Simulation summary

r²SCAN+U+rVV10 run on MnNp₂I₈ (C2/m) finished: atomic volume = 38.0 A^3/atom
r²SCAN+U+rVV10 run on MgV₆O₅F₁₉ (P1) finished: convex hull distance ΔE_hull = 49 meV atom⁻¹, calculated density = 3.33 g/cm3
TPSS run on CN (F4̄3m) (remark: doubtful: it includes the strain energy of another functional's geometry) finished: relative energy vs. the Pnnm polymorph = 1999 meV atom⁻¹
DFT (r2SCAN) run on Eu3Rh4Al12 (P63/mmc) finished: single-crystal elastic constant C11 = 224 GPa, single-crystal elastic constant C12 = 71.2 GPa, single-crystal elastic constant C13 = 52.1 GPa, single-crystal elastic constant C33 = 220 GPa, single-crystal elastic constant C44 = 73.9 GPa
DFT (r2SCAN) run on LaMn₂Pt₃ (P6/mmm) finished: atomic volume = 18.5 A^3/atom
DFT (r2SCAN) run on Ca₃Ga₂Ge₂ (Immm) (remark: metallic, and in good metals electrons carry most of the heat) finished: ratio of bulk modulus to shear modulus = 1.33, longitudinal acoustic velocity = 5.14 km/s, vt = 3.15 km/s, mean acoustic wave velocity = 3.48 km/s, Debye temperature θD = 359 K, minimum lattice thermal conductivity κ_min = 0.77 W/mK
DFT (r2SCAN) run on BaCu₂Se₂ (Fddd) finished: atomic volume = 22.7 A^3/atom [expt.: BaCu2Se2 (Pnma): volume 21.75 Å³/atom (diffraction)]
r²SCAN+rVV10 run on LiRhAl₃ (Cmcm) finished: magnetic moment = 0.00 Bohr magnetons per atom
r²SCAN+U shifted to the HSE06 gap run on cobalt metagermanate (R3̄) finished: long-wavelength refractive index = 1.98, ε_inf = 3.90, n at 589 nm = 2.01, Δn(λ → ∞) = 0.022, birefringence (λ = 589 nm) = 0.022, Abbe value = 37
rVV10 run on Ti2SnS5Te (P1) finished: lowest Γ-point phonon frequency excluding acoustic modes (imaginary reported as negative) = 48.83 1/cm
r²SCAN+rVV10 with HSE06 band edges run on ZnTe (F-43m), Ni on Zn's site finished: E(-1/0) - E_VBM = 1.13 eV, E_CBM - E(-1/0) = 1.19 eV, E_CBM - E(-2/-1) = 0.15 eV
GW (G0W0@r²SCAN) run on YScCu₂Te₄ (P2/m) finished: calculated Eg (direct) = 1.341 eV
r²SCAN+rVV10 run on bismuth silicon oxide (I23) finished: elastic constant C33 = 142 GPa, elastic constant C44 = 27.2 GPa, elastic constant C66 = 27.2 GPa [expt.: C44 24.7 GPa (cubic, single crystal, 298 K)]
DFT (r2SCAN) run on Ti₃TaC₄ (Pm3̄m) finished: atomic volume = 10.4 A^3/atom
DFT (r2SCAN) run on Hf4ZnC2As (P-6m2) finished: unscreened plasma frequency = 4.20 eV, rms electron group velocity at EF = 4.55 ×10⁵ m/s, electrical resistivity times electron MFP = 13.7 ×10⁻¹⁶ Ω m², lowest free-carrier plasma energy = 1.90 eV, maximum Drude plasma frequency = 4.96 eV, ρ × λ (best axis) = 9.94 ×10⁻¹⁶ Ω m²
r²SCAN+rVV10 with HSE06 band edges run on Cu₂MgGeTe₄ (I4̄2m), point defect F(Te), in the growth regime where the defect forms most readily finished: E_form (EF at midgap) = 2.41 eV